Compound; Symmetry; System; Functional; Remark; Volume [Å³/atom]; measured
Ti2Te3; C2/m; -; r2SCAN meta-GGA; -; 25.7; -
Mn9S8; Fm-3m; -; r2SCAN meta-GGA; -; 19.4; -
GdSiO3; P21/c; -; r2SCAN meta-GGA; -; 15.5; -
Ga4AlN3O3; Pmm2; -; DFT (PBEsol); -; 12.1; -
CuRh2ScB; P4/mmm; -; MS0; doubtful: the cell isn't fully relaxed; 13.3; -
Mg2ScGe; P4/mmm; -; r2SCAN meta-GGA; -; 19.4; -
NbTa2S6; Cm; -; DFT-LDA; -; 18.3; -
Sc4SbTe4; C2/m; -2% uniaxial strain along [001]; r2SCAN meta-GGA; -; 27.7; -
IrPd2Se2; Ibam; -; r2SCAN meta-GGA; -; 17.2; -
Ti5As3N; P63/mcm; -; r2SCAN meta-GGA; -; 14.1; -
Pd2AuZn2; P4/mbm; -; r2SCAN meta-GGA; -; 15.0; -
Ni4Pt5Rh; P4/mmm; -; HSE06 hybrid DFT; -; 13.8; -
PtTe; R3m; -; HSE06 hybrid DFT; -; 22.2; PtTe (P63/mmc): volume = 19.93 Å³/atom (diffraction)
BaTe3; P-421m; -; r2SCAN+rVV10; -; 35.0; -
Si40C39; I-4; -; r2SCAN meta-GGA; -; 10.4; -
double perovskite PtNiLa2O6; -; spins ferromagnetic; DFT (PBEsol); -; 12.2; -
Ba3Hf2TiP6; C2/m; -; r2SCAN meta-GGA; -; 24.0; -
Ca2Pt3Cu; R-3m; -; mBEEF; -; 17.9; -
Sn2CaRb2Se4; C2/m; -; r2SCAN+rVV10; -; 31.2; -
ordered Cd0.6Hg0.4S; R3m; -3% uniaxial strain along [0001]; SevenNet-l3i5+D3(BJ) (machine-learned potential); -; 25.4; -
NbMoGe4; C2/m; -; SevenNet-0 (machine-learned potential); -; 16.3; -
Sc6GaBi2; P-62m; -; r2SCAN meta-GGA; -; 23.8; -
Al5O9B; Cmc21; -; HSE06 hybrid DFT; -; 10.9; volume = 10.91 Å³/atom (diffraction)
Ir6Ba4O19; I23; -; r2SCAN meta-GGA; -; 14.5; -